{"formula": "BaSn4Te5", "sg": "No. 87", "case": "temperature: 600", "xc": "PET-MAD, anharmonic (SCPH), on a structure that the potential relaxed and DFT didn't", "SCPH phonon free energy at 600 K using a machine learning interatomic potential [meV/atom]": -280.1, "lattice vibrational entropy at T = 600 K (SCPH, ML force field) [J/(mol K)]": 693, "lowest temperature of dynamical stability from SCPH with an MLIP [K]": 430}
{"formula": "Ga2S3", "sg": "No. 167", "observed": "Ga2S3 (Cc): standard entropy = 33.4 cal/(mol K) (298 K); Ga2S3 (monoclinic ordered metal-deficient zinc blende, Cc): heat capacity = 112.6 J/(mol K) (powder, 298 K, Tian-Calvet and relaxation calorimetry)", "xc": "PET-OMAD-S (machine-learned potential)", "frequency of the lowest Γ-point optical mode (negative values denote imaginary frequencies) [cm-1]": 68.45, "average linear CTE at 300 K [×10⁻⁶ K⁻¹]": 11.19, "Grüneisen γ(300 K)": 1.450, "isobaric heat capacity at 300 K [J/(mol K)]": 115.35, "standard entropy at 298.15 K [J/(mol K)]": 147.25}
{"formula": "TiSi2C3", "sg": "No. 119", "xc": "DFT-PBEsol", "frequency of the lowest Γ-point optical mode (negative values denote imaginary frequencies) [cm-1]": 209.3, "average linear CTE at 300 K [×10⁻⁶ K⁻¹]": 2.315, "Grüneisen γ(300 K)": 0.606, "isobaric heat capacity at 300 K [J/(mol K)]": 92.70, "standard entropy at 298.15 K [J/(mol K)]": 69.00}
{"formula": "KI", "sg": "Fm-3m", "observed": "linear thermal expansion coefficient = 40 10⁻⁶/K (NaCl structure, 283 K, dilatometer), Grüneisen parameter = 1.54 (NaCl structure, from thermal data), heat capacity = 52.93 J/(mol K) (298 K), standard entropy = 24.9 cal/(mol K) (298 K)", "xc": "PET-OMAD-S (machine-learned potential)", "average linear CTE at 300 K [×10⁻⁶ K⁻¹]": 38.99, "Grüneisen γ(300 K)": 1.454, "isobaric heat capacity at 300 K [J/(mol K)]": 51.86, "standard entropy at 298.15 K [J/(mol K)]": 109.84}